Computed values

1. AuIn2Cu2Sb (R-3m, #166): HSE06 calculated band gap 0.0 eV
2. lithium tetrachlorogallate (I-4, #82): BEEF-vdW (remark: doubtful: it relaxed to a cell whose proportions differ from the given one's by over 8%) calculated band gap 4.6 eV
3. half-Heusler TiPtGe (F-43m, #216): RS-DDH calculated band gap 1.3 eV
4. B4NP2As (P3m1), at 7.5 GPa: TPSS calculated band gap 0.0 eV
5. TiSnO2 (P21, #4), NM calculation: r²SCAN+U+rVV10 calculated band gap 0.0 eV
6. Zr2RuCo (R-3m, #166): PBEsol+DMFT (remark: not the ground state) calculated band gap 0.0 eV
7. C9H16N2O3 (P-1, #2): HSE06 calculated band gap 5.4 eV
8. cubic mercury(II) fluoride: HSE06 calculated band gap 2.9 eV
9. CaScLi2Ga2 (P-3m1, #164), lattice parameters set to CaScCu2Ga2 values: HISS calculated band gap 0.0 eV
10. InZr4TiN4 (Cm, #8): LDA calculated band gap 0.0 eV
11. Ta5Fe (P4/mmm, #123), +2.4% (100) biaxial strain, out-of-plane dimension fixed: PBEsol+DMFT calculated band gap 0.0 eV
12. EuZr(AsO4)2 (C2/m): HSE06 calculated band gap 1.6 eV
13. 1T-zirconium(IV) telluride (P-3m1, #164), +4.5% uniaxial strain parallel to [1-100]: LDA (VWN) calculated band gap 0.0 eV
14. Cd5ZnO6 (C2/m, #12): HSE06 calculated band gap 1.0 eV [experimental value: Cd5ZnO6 (alloy, Fm-3m): band gap = 1.09 eV (film, ARPES)]
15. Sr6As2PS (P21/c, #14): HSE06 calculated band gap 0.0 eV
16. MgNi2O3 (P-3m1, #164): HSE06 calculated band gap 5.0 eV